Simulation summary

r2SCAN meta-GGA gives CaMg<sub>4</sub> [Immm] a volume-normalized absorption cross section of a small nanosphere in water (400–700 nm) of 14 μm²/μm³ and a volume-normalized absorption cross section of a small nanosphere in water (700–1350 nm) of 3.0 μm²/μm³. DFT (PBEsol) gives Rh<sub>5</sub>InAl<sub>4</sub> [P4/mmm] a single-crystal elastic constant C33 of 288.8 GPa, a single-crystal elastic constant C44 of 103.8 GPa, a Hill-averaged Poisson ratio of 0.289, a longitudinal sound velocity v<sub>l</sub> (polycrystalline) of 6.108 km/s, a polycrystalline shear wave velocity of 3.328 km/s and an elastic Debye temperature θ<sub>D</sub> of 461.2 K. the RPA on the bulk modulus (on r²SCAN's orbitals) predicts that TaZn<sub>3</sub> [Pm-3m] has a bulk modulus in the random-phase approximation of 130 GPa. HSE06+SOC gives Cu<sub>2</sub>InAlTe<sub>4</sub> [I-4] an intrinsic Seebeck coefficient at 900 K of -192 μV K⁻¹. r²SCAN+U gives spessartine garnet Mn<sub>3</sub>Al<sub>2</sub>Si<sub>3</sub>O<sub>12</sub> a formation energy per atom of -2.90 eV per atom. In experiments on Mn3Al2Si3O12 (Ia-3d), the formation enthalpy is -5695 kJ/mol (polycrystal). r2SCAN meta-GGA gives V<sub>2</sub>RuIr [P2<sub>1</sub>/m] a closest V–Ru contact distance of 2.48 Å and a closest V–Ir contact distance of 2.58 Å. r²SCAN with HSE06 band edges predicts that an AlTc gate on hafnium oxide (remark: a learned potential made the glass; doubtful) has a p-type barrier height of 4.151 eV. r2SCAN meta-GGA predicts that Ni<sub>2</sub>Te<sub>3</sub> [R-3c] has a spectral reflectance R(λ) at 450 nm of 55 %, a spectral reflectance R(λ) at 550 nm of 61 %, a spectral reflectance R(λ) at 633 nm of 67 % and a spectral reflectance R(λ) at 650 nm of 67 %. r²SCAN+rVV10 predicts that Ca6Se5 [C2/m] has a number of electrons outside the atoms per formula unit of 0.91. r²SCAN+rVV10 gives Fm-3m Ir2P(110) on Pmc21 AlGaN2(100) [wurtzite (11-20)] (remark: this method failed a lab check: work of separation) a work of separation of 2.45 J m-2. r2SCAN meta-GGA predicts that SmPdZn [P-62m] has an electric field gradient (EFG) V<sub>zz</sub> at zinc nuclei of 1.38 ×10²¹ V/m², an EFG asymmetry parameter η at the Zn site of 0.75, an absolute value of eQV_zz/h at the zinc nucleus of 4.08 MHz and a highest pure quadrupole resonance frequency of zinc of 1.12 MHz. r2SCAN meta-GGA predicts that HfZr<sub>2</sub>Fe<sub>3</sub> [P4/mmm] has a logarithmic volume derivative of the magnetic moment of 3.96 and an incompressibility K of 131 GPa. r2SCAN meta-GGA gives Sr<sub>2</sub>Cu<sub>3</sub>Sn<sub>5</sub> [Ibam] an electron occupation of the 3d subshell per copper atom of 9.8, an occupied Cu 3d band center relative to the Fermi level of -3.26 eV, an electron occupation of the 5s subshell per tin atom of 1.6, an occupied Sn 5s band center relative to the Fermi level of -7.42 eV, an electron occupation of the 5p subshell per tin atom of 3.1 and an occupied Sn 5p band center relative to the Fermi level of -2.94 eV. dielectric-dependent PBE0 predicts that Y<sub>0.8</sub>B<sub>0.2</sub>O<sub>1.5</sub> on a gallium nitride substrate (remark: a learned potential made the glass) has a calculated gate dielectric bandgap of 6.098 eV. r²SCAN+D3(BJ)-ATM gives Zn<sub>4</sub>SSe<sub>2</sub>Te [Pmm2] an average ε<sub>∞</sub> of 6.588 and an orientationally averaged refractive index in the long-wavelength limit of 2.567. CHGNet 0.3.0 (machine-learned potential) predicts that keatite (SiO2) [P43212] (-0.75% uniaxial strain along [001]) has a volume per atom of 14.7 A^3/atom. When unstrained SiO2 (P43212) is measured, the volume is 13.22 Å³/atom (293 K, diffraction). r2SCAN meta-GGA gives Yb<sub>2</sub>Ge (0 0 1) [Pnma] (Yb-terminated, with Ge beneath) a surface energy γ of 1.17 J m-2. r²SCAN+SOC gives Hf<sub>3</sub>ZrCN<sub>3</sub> [Pmmm] a volume per atom of 11.9 A^3/atom. r2SCAN meta-GGA predicts that Ag<sub>3</sub>Sn<sub>2</sub>Ge<sub>3</sub>P<sub>6</sub> [I-43m] has a K/μ of 1.91, a longitudinal sound velocity of 4.67 km/s, a speed of sound (transverse waves) of 2.59 km/s, a v<sub>m</sub> of 2.89 km/s, a T<sub>Debye</sub> of 312 K and a theoretical minimum κ<sub>L</sub> of 0.72 W/m·K. DFT (PBEsol) gives Ni<sub>5</sub>Cu [P4/mmm] an electronic density of states near the Fermi level (within about 0.2 eV) of 1.470 states/eV per atom, a spin polarization near E<sub>F</sub> of -74.53 % and a maximum local spin moment of 0.682 Bohr magnetons. GFN1-xTB (tight binding) predicts that SnSi<sub>7</sub> [Cm] (biaxial ε<sub>∥</sub> = -0.8%, (001) plane) (remark: without LO-TO splitting) has an ω<sub>max</sub>(Γ) of 477 cm⁻¹. RPBE gives Th<sub>7</sub>Rh<sub>3</sub> [P6<sub>3</sub>mc] an a of 10.101 Å and a unit cell dimension c of 6.350 Å. When it is measured, a = 10.028, c = 6.293 Å (diffraction). HSE06+SOC predicts that CB electrons in 2H-PbI<sub>2</sub> has a S (300 K, doping 1e+18 cm⁻³) of -400 μV K⁻¹, a S (300 K, doping 1e+19 cm⁻³) of -212 μV K⁻¹, a S (300 K, doping 1e+20 cm⁻³) of -80 μV K⁻¹ and a S (300 K, doping 1e+21 cm⁻³) of -19 μV K⁻¹. r2SCAN meta-GGA gives Y(SeO<sub>3</sub>)F (0 0 1) [P2<sub>1</sub>/m] (O-terminated, with Se beneath) an outward displacement of the outermost O atoms relative to the slab centre of -0.55 Å.